Calculated properties

SbNOF6 (P1)
functional: a learned potential, harmonic, on a structure that the potential relaxed and DFT didn't
wavenumber of the lowest-lying q = 0 optical phonon computed with an ML potential (negative for an unstable mode): 63 1/cm
maximum phonon frequency at Γ from a machine-learned interatomic potential (no NAC): 2417 1/cm
MLIP-predicted frequency of the softest cell-doubling mode (negative for an unstable mode): -20 1/cm
largest imaginary phonon frequency from a machine-learning potential (given as negative, 0 if none): -20 1/cm
highest phonon frequency from a machine-learned interatomic potential: 2419 1/cm

intermetallic Ca2Rh3In (R-3m, #166)
functional: a learned potential, harmonic, on a structure that the potential relaxed and DFT didn't
wavenumber of the lowest-lying q = 0 optical phonon computed with an ML potential (negative for an unstable mode): 83 1/cm
maximum phonon frequency at Γ from a machine-learned interatomic potential (no NAC): 264 1/cm
MLIP-predicted frequency of the softest cell-doubling mode (negative for an unstable mode): 64 1/cm
largest imaginary phonon frequency from a machine-learning potential (given as negative, 0 if none): 0 1/cm
highest phonon frequency from a machine-learned interatomic potential: 264 1/cm
average phonon frequency from a machine-learning interatomic potential: 143 1/cm

CuZrGeSi (P4/nmm, #129)
functional: a learned potential, harmonic, on a structure that the potential relaxed and DFT didn't
wavenumber of the lowest-lying q = 0 optical phonon computed with an ML potential (negative for an unstable mode): 105 1/cm
maximum phonon frequency at Γ from a machine-learned interatomic potential (no NAC): 351 1/cm
MLIP-predicted frequency of the softest cell-doubling mode (negative for an unstable mode): 69 1/cm
largest imaginary phonon frequency from a machine-learning potential (given as negative, 0 if none): 0 1/cm
highest phonon frequency from a machine-learned interatomic potential: 369 1/cm
average phonon frequency from a machine-learning interatomic potential: 202 1/cm

chalcopyrite silver gallium selenide, element: Se
functional: a learned potential, harmonic, on a structure that the potential relaxed and DFT didn't
wavenumber of the lowest-lying q = 0 optical phonon computed with an ML potential (negative for an unstable mode): 24 1/cm
maximum phonon frequency at Γ from a machine-learned interatomic potential (no NAC): 253 1/cm
MLIP-predicted frequency of the softest cell-doubling mode (negative for an unstable mode): 25 1/cm
largest imaginary phonon frequency from a machine-learning potential (given as negative, 0 if none): 0 1/cm
highest phonon frequency from a machine-learned interatomic potential: 282 1/cm
average phonon frequency from a machine-learning interatomic potential: 145 1/cm
expt.: highest zone-centre phonon = 252.1 cm⁻¹ (polarised infrared spectroscopy)

Ca2C (P4/mmm)
functional: a learned potential, harmonic, on a structure that the potential relaxed and DFT didn't
wavenumber of the lowest-lying q = 0 optical phonon computed with an ML potential (negative for an unstable mode): 72 1/cm
maximum phonon frequency at Γ from a machine-learned interatomic potential (no NAC): 1653 1/cm
MLIP-predicted frequency of the softest cell-doubling mode (negative for an unstable mode): 39 1/cm
largest imaginary phonon frequency from a machine-learning potential (given as negative, 0 if none): 0 1/cm
highest phonon frequency from a machine-learned interatomic potential: 1654 1/cm
average phonon frequency from a machine-learning interatomic potential: 268 1/cm